Simulation summary

| formula | symmetry | system | lab value | theory | remark | result |
|---|---|---|---|---|---|---|
| SmV2O6(IO3) | Pbcm | - | - | HSE06 | 4f levels left out | computed least direct gap 3.90 eV; computed band gap with spin-orbit coupling 3.85 eV; computed least direct gap with spin-orbit coupling 3.90 eV |
| HgSnSe | P3m1 | free holes | - | r2SCAN+SOC | The undoped crystal's own electrons and holes change the coefficient by 10 μV/K or more up to 10²⁰ per cm³ at 300 K, up to 10²¹ at 600 K and up to 10²¹ at 900 K, and the second set's often at heavier doping and lower temperature too. Those values, of which some even have their sign reversed, hang on the overlap, and on giving electrons and holes the same relaxation time. r2SCAN can close a real gap. HSE06 gives these bands no gap | Seebeck coefficient at 900 K (doping 1e+18 per cm³) -33 μV/K; Seebeck coefficient at 900 K (doping 1e+19 per cm³) -32 μV/K; Seebeck coefficient at 900 K (doping 1e+20 per cm³) -23 μV/K; Seebeck coefficient at 900 K (doping 1e+21 per cm³) 44 μV/K |
| Mg5Y | C2/m | - | - | BEEF-vdW | - | computed band gap 0.00 eV |
| LiNb0.375Ta0.625O3 | R3c | substitutionally disordered alloy | - | HSE06 | - | computed band gap 5.14 eV |
| Al2PbBr6 | R3 | - | - | PET-OMat-S+D3(BJ) (machine-learned potential) | - | lowest optical phonon at the zone centre (negative if imaginary) 23.12 cm⁻¹ |
| In2GeS | I-42d | - | - | G0W0@r2SCAN | - | complexity factor of the holes by G0W0 1.8; hole mass by G0W0, in the lightest direction 0.93 mₑ; hole mass by G0W0, in the heaviest direction 1.35 mₑ; assured complexity factor of the holes by G0W0 1.8; assured density-of-states mass of the holes by G0W0 1.72 mₑ |
| La5Rh15B4 | P4/mmm | - | - | r2SCAN | - | states at the Fermi level 0.76 per eV per atom |
| Tb2Ti2O5S2 | I4/mmm | - | - | r2SCAN | without LO-TO splitting | highest zone-center phonon 884 cm-1 |
| Ti2ZnSb3 | P-4m2 | - | - | r2SCAN | - | plasma frequency 3.00 eV; rms Fermi velocity 3.60 ×10⁵ m/s; resistivity times mean free path 20.9 ×10⁻¹⁶ Ω m²; lowest plasma frequency 1.82 eV; highest plasma frequency 3.44 eV; resistivity times mean free path along best axis 16.3 ×10⁻¹⁶ Ω m² |
| Ni3RuRh3 | P6_3/m | - | - | r2SCAN+SOC | - | orbital moments (spins along c, Ni) 0.049 μB; orbital moments (spins along a, Ni) 0.053 μB; orbital moments (spins along a, Ru) -0.009 μB |
| NbFeSn | F-43m | double counting: fixed, bands: pbesol, kelvin: 600 | - | PBEsol+DMFT at 600 K with a fixed double counting | - | magnetic ions' share of the states at the poorer edge of the gap by DMFT, taken as 0 if there is no gap or a wide band sets it 0.00 % |
| Zr9O10 | C2 | - | - | r2SCAN | - | density 6.86 g/cm³; energy above competing phases 36 meV/atom; cohesive energy 7.19 eV/atom |
| Rb2Li14Sn3O14 | Immm | - | - | r2SCAN | - | computed least direct gap 4.11 eV; computed band gap with spin-orbit coupling 4.11 eV |
| MgBeI4 | I222 | - | - | r2SCAN+rVV10 | - | density 3.95 g/cm³; energy above competing phases 57 meV/atom; cohesive energy 2.80 eV/atom |
| LiSrVF6 | P312 | - | - | r2SCAN+SOC | - | orbital moments (spins along c, V) -0.025 μB; orbital moments (spins along [1 −1 0], V) -0.040 μB |
| orthorhombic GdScO3 | - | - | static permittivity = 23.8 (capacitance at room temperature) | revPBE | - | static dielectric constant 33.9 |